Crystal; Symmetry; System; Functional; Remark; Result; experiment
Br2FLa; No. 194; -; DD-PBE0; -; calculated E_gap 6.01 eV; -
Br8Sn2TlV; No. 2; -; r2SCAN+U+rVV10 shifted to the HSE06 gap; -; "n∞ 2.19; electronic contribution to the dielectric constant 4.80; real refractive index (589 nm) 2.36; birefringence in the long-wavelength limit 0.129; birefringence value (Δn) at λ = 589 nm 0.221; energy at which direct absorption first reaches 1 per micrometre 2.20 eV"; -
KS4TlW; No. 11; -; r2SCAN+rVV10; -; "electron mass parallel to the b-axis 0.60 m_e; electron effective mass at 17° from the a axis 1.3 m_e; effective electron mass at 17° to the ab-plane normal 5.6 m_e"; -
Au2BaO4; No. 88; valence-band holes; HSE06 + SOC; -; "(PF/τ)_max (300 K) 14 ×10¹⁰ W/(m K² s); (PF/τ)_max (600 K) 22 ×10¹⁰ W/(m K² s); (PF/τ)_max (900 K) 26 ×10¹⁰ W/(m K² s)"; -
CN3Zr4; No. 10; -; WC; -; V/N 12.2 Å3/atom; -
GaAl2N3; P63mc; at 8 GPa; PET-OMat-S (machine-learned potential); -; "orientation-averaged phonon thermal conductivity at 300 K 160.3 W m⁻¹ K⁻¹; phonon thermal conductivity perpendicular to the c-axis at 300 K 187.6 W m⁻¹ K⁻¹; κL along the c axis at 300 K 105.8 W m⁻¹ K⁻¹; κl,avg (300 K, no isotope scattering) 169.7 W m⁻¹ K⁻¹"; -
MgO4W; No. 88; -; GGA-PBEsol; -; "lowest zone-centre optic mode frequency (negative when imaginary) 75.18 cm-1; mean clamped-ion dielectric constant 4.435; isotropically averaged refractive index n(λ → ∞) 2.106; Δn (ne − no) 0.035"; MgO4W (P2/c): refractive index = 2.0478 (at 633 nm, middle principal value, prism coupler)
In5IrY; No. 123; -; r²SCAN; -; V/N 22.9 Å3/atom; -
In4GaAl3P8; P-4m2; -; BLYP; -; E_form -0.51 eV per atom; -
BaCd2Rb2Se4; No. 12; -; r²SCAN; -; V/N 34.1 Å3/atom; -
Pt4Ti3; No. 139; +1.6% strain along [100], no Poisson relaxation; r²SCAN; -; lowest zone-centre optic mode frequency (negative when imaginary) 60.05 cm-1; -
HgTe; No. 216; -; r2SCAN + SOC; The undoped crystal's own electrons and holes change the coefficient by 10 μV/K or more up to 10¹⁹ per cm³ at 300 K, up to 10¹⁹ at 600 K and up to 10²⁰ at 900 K, and the second set's often at heavier doping and lower temperature too. Those values, of which some even have their sign reversed, hang on the gap, and on giving electrons and holes the same relaxation time. r2SCAN can close a real gap. HSE06 gives these bands no gap; "undoped Seebeck coefficient α at 300 K (scattering rate ∝ DOS) -97 uV/K; undoped Seebeck coefficient α at 600 K (scattering rate ∝ DOS) -88 uV/K; undoped Seebeck coefficient α at 900 K (scattering rate ∝ DOS) -79 uV/K"; -
IOPr; No. 129; -; r2SCAN+rVV10; -; "stiffness coefficient c11 117 GPa; stiffness coefficient c12 27.7 GPa; stiffness coefficient c13 16.3 GPa; stiffness coefficient c33 26.8 GPa; stiffness coefficient c44 14.8 GPa; stiffness coefficient c66 43.2 GPa"; -
Pt2S2Se4Ti; No. 8; +4.5% [100]/[010] shear strain; HSE06+D3; -; "mean nearest-neighbor separation 2.413 Å; minimum first-shell coordination distance d_min of S 2.359 Å; maximum distance from S to its first-shell neighbors 2.529 Å"; -
Cl6InNaPa; No. 163; -; r2SCAN+rVV10; "has imaginary modes; without LO-TO splitting"; highest-frequency Γ mode without LO–TO splitting 295 cm-1; -
Ba3Fe2NbO9; No. 164; -; r2SCAN+U; -; V/N 13.1 Å3/atom; -